DFT results

monoclinic ScTeBr (P2_1/m) / r2SCAN+D4 / calculated electronic band gap: 1.06 eV
tetragonal CuMn5O8 (I-4m2) / DFT (r2SCAN) / density ρ: 5.15 g/cm^3 / energy above the lowest-energy combination of other phases: 36 meV per atom / atomization energy per atom: 4.94 eV atom⁻¹ / density of states at the Fermi energy: 0.23 per eV per atom
ScV4C5 (R-3m) / DFT-PBEsol / density ρ: 5.53 g/cm^3 / density of states at the Fermi energy: 0.43 per eV per atom
cubic Cs2GeF6 (Fm-3m) / hybrid DFT (HSE06) / calculated minimum direct band gap: 8.75 eV
PtCuSn2, (10-10)-oriented film, about 11 Å thick, with silicon in place of the outermost tin / DFT-PBE / calculated electronic band gap: 0.00 eV
layered hexagonal ScN / DFT-PBEsol / Voigt–Reuss–Hill shear modulus: 70.79 GPa / VRH Young's modulus: 186.7 GPa / isotropic Poisson ratio (VRH): 0.319
tetragonal HfNi2Si2 (I4/mmm) / DFT-PBEsol / electronic density of states near the Fermi level (within about 0.2 eV): 0.522 states/eV per atom / Voigt–Reuss–Hill shear modulus: 83.49 GPa / VRH Young's modulus: 218.5 GPa / elastic tensor component C11: 269.2 GPa / elastic tensor component C12: 128.7 GPa / elastic tensor component C13: 157.0 GPa
triclinic La3YI2O12Cl2 (P1) / DFT (r2SCAN) / heat of formation: -2.15 eV atom⁻¹
trigonal SrCd2Sb2 (P-3m1) / DFT-PBEsol / volume: 29.7 Å3/atom [experiment: volume 30.04 Å³/atom (diffraction)]
cubic Cs2ScInF6 (Fm-3m) / SevenNet-0 (machine-learned potential) / K_0: 36 GPa
AgPd(SeO4)2 (P-1) / DFT (r2SCAN) / calculated minimum direct band gap: 0.66 eV
K2S (Fm-3m), at 1.5 GPa / PET-MAD-S 1.6 (machine-learned potential) / isotropic average of the lattice thermal conductivity tensor at 300 K: 6.005 W/m-K / directionally averaged lattice thermal conductivity at 300 K without isotope scattering: 6.051 W/m-K